| crystal | space group | case | theory | remark | result | lab value |
|---|---|---|---|---|---|---|
| Au4HgPbSb2 | Pm, #6 | - | r2SCAN | - | cell volume per atom 24.9 Å^3/atom | - |
| CrP | P-6m2, #187 | - | r2SCAN | - | electrical resistivity due to phonon scattering at room temperature in the direction of highest conductivity, calculated with r²SCAN 21.26 uOhm cm; ρ_max/ρ_min over crystal directions in r2SCAN 1.02; phonon contribution to the resistivity at 77 K (Ziman formula, r2SCAN meta-GGA) 1.73 uOhm cm; phonon-limited (1/ρ)(dρ/dT) at room temperature 0.41 % per K; Drude mean free time of electrons at room temperature from the r2SCAN functional 12.0 fs; Drude plasma frequency calculated with r2SCAN 4.37 eV | - |
| NaInO2 | R-3m, #166 | - | PBEsol | doubtful | lattice thermal conductivity parallel to c (300 K) 4.706 W/(m K) | - |
| IrO2 | P42/mnm | at 12 GPa | PBEsol | - | DOS within ~0.2 eV of EF 0.447 states/eV per atom; arithmetic mean of the Voigt and Reuss shear moduli 90.97 GPa; Young's modulus E in the Hill approximation 251.5 GPa; c11 373.2 GPa; c12 349.8 GPa; c13 272.7 GPa | - |
| cubic CsPbF3 | Pm-3m | - | HSE06 | - | calculated energy band gap 3.81 eV | - |
| CoPdBe2 | P4/mmm, #123 | - | anisotropic Eliashberg theory in PBEsol | - | anisotropic Eliashberg Tc 0.0 K | - |
| Fe2(OH)3Br | Pm | - | r2SCAN+rVV10 | - | mass per unit volume 3.81 g/cm³; energy relative to competing phases 80 meV atom⁻¹; cohesion energy 4.06 eV atom⁻¹ | - |
| V3Re3OsSi | R-3m, #166 | - | PBEsol | - | cell volume per atom 13.3 Å^3/atom | - |
| BeO | P63/mmc | - | r2SCAN+rVV10 | - | cell volume per atom 8.1 Å^3/atom | BeO (P63mc): volume = 6.90 Å³/atom (diffraction) |
| Na5LiSi2O7 | P-1, #2 | - | r2SCAN | - | net magnetic moment μ 0.00 μB per atom | - |
| SrFe2As2 | Fmmm | - | revTPSS | - | DOS within ~0.4 eV of EF 0.730 states/eV per atom | - |
| MnFeO(PO4) | C2/c | - | HSE06 | - | Eg^HSE06 1.11 eV | - |
| BeICl | C2/c | temperature: 300, bands: hse06, doping: 19 | r2SCAN's bands fitted to HSE06's (with spin-orbit coupling) | - | signed HSE06+SOC energy gap of the underlying bands (negative = overlap) 4.94 eV | - |
| KHTe | R3m | - | HSE06 | - | calculated minimum vertical gap between the valence and conduction bands 3.47 eV | - |
| Li3Ca2ZnN3 | P-6m2, #187 | - | r2SCAN | - | ΔEf -0.55 eV atom⁻¹ | - |
| RbCuS | Pnma | - | r2SCAN+rVV10 | - | mass per unit volume 3.15 g/cm³; cohesion energy 3.51 eV atom⁻¹ | - |
| WMoSi | R3m, #160 | - | r2SCAN | without LO-TO splitting | highest-frequency Γ mode without LO–TO splitting 373 1/cm | - |
| ZnTe | F-43m | (110) surface, 10.9 Å film | HSE06 | - | calculated energy band gap 2.50 eV | bulk ZnTe (F-43m): band gap = 2.39 eV (2 K) |
| LaTe3 | Cmcm | - | r2SCAN+rVV10 | - | mass per unit volume 6.70 g/cm³; energy relative to competing phases -12 meV atom⁻¹; cohesion energy 4.19 eV atom⁻¹; electronic density of states at the Fermi level N(EF) 0.20 per eV per atom | density = 6.88 g/cm³ (orthorhombic (pseudotetragonal)) |
| GaAlN2 | R3m | - | PET-OMAD-S (machine-learned potential) | - | ΔEf -1.04 eV atom⁻¹ | - |
| Ba5Mo2Tc2O15 | P-3m1, #164 | transition: Néel | r2SCAN+U fit to orders, Monte Carlo | - | T_N (fit to magnetic configurations) 233 K | - |
| zinc blende InP | - | -1.5% biaxial strain in the (001) plane | GW (G₀W₀@PBE) | - | calculated smallest valence-to-conduction band gap at the same k-point 1.200 eV | unstrained InP (F-43m): band gap = 1.41 eV (direct) |
| K2NiAs2 | Cmcm, #63 | - | r2SCAN+rVV10 | without LO-TO splitting | highest-frequency Γ mode without LO–TO splitting 334 1/cm | - |
| C54 TiSi2 | Fddd | +2% biaxial strain in the (001) plane, other dimensions held | PBEsol | - | EPC constant λ 0.301; electron mean free path (EMFP) at room temperature 10.99 nm | - |